First-principles data

PBEsol predicts that AlB2-type NbB2 (space group P6/mmm) (at 6 GPa) has a room-temperature resistivity of 8 uOhm cm. As measured, NbB2 (P6/mmm) at ambient pressure has a resistivity of 12 μΩ cm (295 K, handbook value).
PBEsol gives Al3NiPt (space group P3m1) a room-temperature resistivity of 6 uOhm cm.
PBEsol gives AgCu2Rh (space group P3m1) (at the lattice parameters of Ru2RhAg) a room-temperature resistivity of 13 uOhm cm.
PBEsol gives hexagonal NiTe a room-temperature resistivity of 16 uOhm cm.
PBEsol gives AuGeLu (space group P6_3mc) (+4.5% biaxial (0001) strain at constant perpendicular cell length) (remark: doubtful) a room-temperature resistivity of 65 uOhm cm. Measurements on unstrained AuGeLu (P63mc) find a resistivity of 90 μΩ cm (polycrystal, 300 K).
PBEsol predicts that NaZnSb (space group P4/nmm) has a room-temperature resistivity of 339 uOhm cm.
r2SCAN gives C15 ZrMo2 (space group Fd-3m) a room-temperature resistivity of 13 uOhm cm.
r2SCAN gives AlB2-type B2Zr (space group P6/mmm) (under biaxial strain of +1% in the (10-10) plane) a room-temperature resistivity of 6 uOhm cm. Experimentally, unstrained B2Zr (hexagonal, P6/mmm) has a resistivity of 9.2 μΩ cm.
r2SCAN gives AlB2-type ScB2 (space group P6/mmm) a room-temperature resistivity of 9 uOhm cm. Measurements on it find a resistivity of 15 μΩ cm (295 K).
PBEsol predicts that niccolite (AsNi) (under biaxial strain of +2% in the (0001) plane) has a room-temperature resistivity of 18 uOhm cm. Experimentally, unstrained AsNi (niccolite, P63/mmc) has a resistivity of 200 μΩ cm (natural mineral sample).
r2SCAN predicts that Hf (space group Fm-3m) has a room-temperature resistivity of 30 uOhm cm. In the lab, Hf (P63/mmc) shows a resistivity of 32.2 μΩ cm (293 K).
PBEsol gives rock-salt NbC (space group Fm-3m) (+3% biaxial strain in the (001) plane) a room-temperature resistivity of 28 uOhm cm. In the lab, unstrained NbC (cubic (A1), Fm-3m) shows a resistivity of 35 μΩ cm.
r2SCAN predicts that δ′-NbN (space group P63/mmc) (+1% biaxial strain in the (0001) plane) has a room-temperature resistivity of 18 uOhm cm. In experiments on unstrained NbN (fcc, Fm-3m), the resistivity is 78 μΩ cm.
r2SCAN predicts that Cd2CsHg2La (space group P6_3/mmc) has a room-temperature resistivity of 61 uOhm cm.
PBEsol predicts that Rh2CdIn (space group Fm-3m) has a room-temperature resistivity of 4 uOhm cm.
r2SCAN gives BeSiTh (space group P-6m2) a room-temperature resistivity of 13 uOhm cm.
PBEsol predicts that CsCl-type AlIr (under 6 GPa) has a room-temperature resistivity of 3 uOhm cm.
PBEsol gives fluorite-type In2Pt a room-temperature resistivity of 6 uOhm cm.
PBEsol gives famatinite Cu3SbS4 (space group I-42m) (+0.75% shear strain between [110] and [001]) (remark: doubtful) a room-temperature resistivity of 78 uOhm cm.
r2SCAN predicts that GaLiMg2 (space group Fm-3m) has a room-temperature resistivity of 26 uOhm cm.
r2SCAN predicts that Ag2Li2Pd (space group I4/mmm) has a room-temperature resistivity of 5 uOhm cm.
PBEsol predicts that SbTeTh (space group P4/nmm) has a room-temperature resistivity of 21 uOhm cm.
PBEsol predicts that Cr3Si-type Mo3Si has a room-temperature resistivity of 13 uOhm cm. Experiment gives it a resistivity of 21.6 μΩ cm (293 K).